Computed values

## Cu2SO4 (copper(I) sulfate) in Fddd, neutral oxygen vacancy, O-rich conditions
r²SCAN+rVV10 results
formation energy before geometry optimization: 3.45 eV
Δμ_tot: 0.0 Bohr magnetons

## SrScCuTe3 in Cmcm
PET-OMAD-S (machine-learned potential) results
remark: without LO-TO splitting
highest Γ-point phonon frequency: 221 cm⁻¹

## TbNiGe3 in Cmmm, (131) surface, ending in NiGe3 over 2 Tb
DFT-r2SCAN results
mean tensile surface stress (τ11 + τ22)/2: 0.0 N/m

## Mg6AgZn5 in Cmmm
DFT-r2SCAN results
ħω_p: 7.51 eV
root mean square (RMS) electron velocity on the Fermi surface: 11.4 ×10⁵ m/s
product of resistivity and mean free path: 10.5 ×10⁻¹⁶ Ω m²
ωp,min: 7.23 eV
max. plasma freq.: 7.66 eV
electrical resistivity times electron mean free path (ρ·λ) for transport along the best axis: 9.94 ×10⁻¹⁶ Ω m²

## NaVOF4·H2O in Pna2_1
DFT-r2SCAN results
distance between the nearest oxygen and hydrogen atoms: 0.97 Å
distance between the nearest vanadium and oxygen atoms: 1.57 Å
distance between the nearest vanadium and fluorine atoms: 1.80 Å
distance between the nearest sodium and fluorine atoms: 2.26 Å

## SrIr2 in P6_3/mmc
DFT-r2SCAN results
Sr-4d N(EF) per eV per Sr atom: 0.16
Ir-5d N(EF) per eV per Ir atom: 0.94

## 9R perovskite barium metasilicate, (0001)-plane biaxial strain: -1.5%
HSE03 results
theoretical electronic band gap: 5.54 eV

## K2NaGdCl6 in Fm-3m
r²SCAN+rVV10 results
Gd magnetic moment: 6.93 Bohr magnetons

## YZrSn4 in F-43m
PET-MAD-S 1.6 (machine-learned potential) results
remark: without LO-TO splitting
highest Γ-point phonon frequency: 216 cm⁻¹

## BiTeS in C2/m
rev-vdW-DF2 results
remark: without LO-TO splitting
highest Γ-point phonon frequency: 187 cm⁻¹

## cubic TaN(100)/orthorhombic YSi(001) interface
r²SCAN+rVV10 results
work of separation W_sep: 1.77 J/m2
shortest interatomic distance across the interface: 2.45 Å
contact potential difference: -0.158 eV

## PdPt3Sb2 in C2/m
DFT-r2SCAN results
unscreened plasma energy of the conduction electrons: 3.66 eV
minimum principal-axis bare plasma energy ħω_p,min: 2.75 eV
lowest plasmon energy: 14.35 eV
LSPR quality factor −ε′/ε″ (λ = 633 nm): 0.26
solar absorptance of an opaque sample: 39 %
visible light transmission (VLT) through a 10 nm film: 25 %

## Rb3TlCl4 in I4/mmm, +3% biaxial strain parallel to (100), zero out-of-plane strain
DFT-r2SCAN results
lowest optical phonon frequency at Γ (imaginary shown as negative): -35.89 cm⁻¹
direction-averaged optical dielectric constant: 2.555
long-wavelength index of refraction (isotropic average): 1.599

## beta-cobalt sulfate
r²SCAN+U results
band-gap shift per unit pressure: -8.7 meV/GPa
theoretical hydrostatic deformation potential of the gap (dE_g/dlnV): 0.70 eV
theoretical volume deformation potential of the minimum direct band gap: 0.72 eV
relative change in magnetic moment per unit volumetric strain, (dM/M)/(dV/V): 0.04
bulk modulus B: 80.7 GPa

## BaSrHfS4 in P2_1/m
DFT-PBEsol results
remark: without LO-TO splitting
highest Γ-point phonon frequency: 403 cm⁻¹

## BaPt2Al2 in P4/nmm, (100) surface, 4.4 Å film
PBEsol+SOC results
WF: 3.12 eV

## K2NaAlP2 in Ibam, substitutional mercury on the sodium site, doped with 25% mercury
WC results
theoretical widest band gap in the vicinity of the Fermi level: 0.455 eV
theoretical highest occupied to lowest unoccupied eigenvalue gap: 0.000 eV

## MnTeO3 (manganese tellurite) in Pnma
r²SCAN+U results
single-crystal elastic constant C44: 66.3 GPa
single-crystal elastic constant C55: 38.0 GPa
single-crystal elastic constant C66: 45.3 GPa

## Nb2Co3NiSi4 in P-4m2
DFT-PBEsol results
remark: without LO-TO splitting
highest Γ-point phonon frequency: 556 cm⁻¹

## Aea2 Si2CN4(100) on P63mc MgTe(10-10)
r²SCAN+rVV10 results
work of separation W_sep: 0.731 J/m2
shortest interatomic distance across the interface: 2.07 Å
interface dipole: -0.890 eV

## TlSc3N2 in P63/mmc
DFT-r2SCAN results
small-sphere absorption in water over the 400–700 nm range: 25 μm²/μm³
small-sphere absorption in water over the 700–1350 nm range: 6.7 μm²/μm³

## MoZn2 in Fd-3m
DFT-r2SCAN results
average Mo Bader charge: 0.31 e
average Zn Bader charge: -0.16 e

## CoNi in P-6m2
BEEF-vdW results
net spin moment: 1.17 μ_B/atom
experimental value: CoNi (alloy, Fm-3m): saturation moment per atom = 1.235 μB (magnetic induction)

## YMoO3 in Pnma
r²SCAN+U results
average linear thermal expansion coefficient at 300 K from r2SCAN+U in the full quasi-harmonic approximation: 8.1 10⁻⁶/K
proportion of the positive part of the thermal expansion coefficient α at 300 K cancelled by phonons with Grüneisen parameter γ < 0, from r2SCAN with a Hubbard U correction: 0.00 %
r2SCAN+U minimum linear CTE over all directions at 300 K: 0.4 10⁻⁶/K
r2SCAN+U linear expansion coefficient αL along the direction of greatest thermal expansion at 300 K: 17.8 10⁻⁶/K

## TiAuIn2 in P4/mmm
HSE12s+SOC results
lowest optical phonon frequency at Γ (imaginary shown as negative): 58.63 cm⁻¹

## Pb7S5Se2 in R-3m
SCAN+rVV10 results
remark: doubtful: it includes the strain energy of another functional's geometry
E_f: -0.60 eV atom⁻¹

## Ba3Sn2 in P4_32_12
DFT-r2SCAN results
theoretical lowest direct bandgap including spin-orbit interaction: 0.73 eV

## Cu2(SO4)3 in C2/c
DFT-r2SCAN results
mean Bader atomic volume of copper: 9.5 Å^3
mean Bader atomic volume of sulfur: 3.6 Å^3
mean Bader atomic volume of oxygen: 15.2 Å^3

## tetragonal Ca4Sb2O(001)/cubic GaN(110) interface
r²SCAN+rVV10 results
work of separation W_sep: 1.60 J/m2
shortest interatomic distance across the interface: 2.30 Å
interface dipole: -0.78 eV

## RbK3Cd2H8 in P-3m1
r²SCAN shifted to the HSE06 gap results
long-wavelength index of refraction: 1.68
ε_inf: 2.82
n(589 nm): 1.73
birefringence Δn at long wavelengths: 0.022
optical anisotropy Δn (589 nm): 0.031
νd: 19

## monoclinic La2Si2O7(011)/cubic SiGe(110) heterojunction
r²SCAN+rVV10 with HSE06 band edges results
valence band offset of La2Si2O7 with respect to SiGe: -2.38 eV
conduction band offset of La2Si2O7 with respect to SiGe: 3.56 eV

## SrWON2 in Pca2_1
DFT-r2SCAN results
remark: signs depend on the cell's orientation
e15 component of the piezoelectric stress tensor: -1.19 C/m²
e24 component of the piezoelectric stress tensor: -0.70 C/m²
e31 component of the piezoelectric stress tensor: -0.95 C/m²
e32 component of the piezoelectric stress tensor: -1.26 C/m²
e33 component of the piezoelectric stress tensor: -4.11 C/m²